DFT results

crystal & space group & case & functional & remark & ΔHf [eV atom⁻¹] & measured \\
\hline
KBaHI2 & P4/nmm & - & r2SCAN+rVV10 & - & -1.53 & - \\
Li2PbGeTe3Se & Cm & - & PBEsol & - & -0.51 & - \\
Li2InAlSi2 & I-42d & - & r2SCAN+rVV10 & - & -0.23 & - \\
Co5Al3 & P3m1 & - & HSE06 & doubtful & -0.15 & - \\
Nb5MoC3N3 & P3m1 & - & PET-OMat-S (machine-learned potential) & - & -0.64 & - \\
Cu2GeSe3 (copper germanium selenide) & Cc & - & TM & doubtful: it includes the strain energy of another functional's geometry & -0.15 & formation enthalpy = -173.9 kJ/mol (powder, 298 K, EMF with a solid Cu+ electrolyte) \\
AcPaS4 & P4/mmm & - & r2SCAN+rVV10 & - & -2.10 & - \\
D022 niobium trialuminide & I4/mmm & - & r2SCAN & - & -0.48 & - \\
Zr (zirconium) & Fmmm & non-spin-polarized & r2SCAN & - & 0.11 & - \\
Ti5V4C6 & P21/m & - & r2SCAN & - & -0.74 & - \\
Rh4Fe & I4/m & - & PBEsol & not the ground state & -0.01 & - \\
Y2Co2SnC & Immm & - & r2SCAN & - & -0.39 & - \\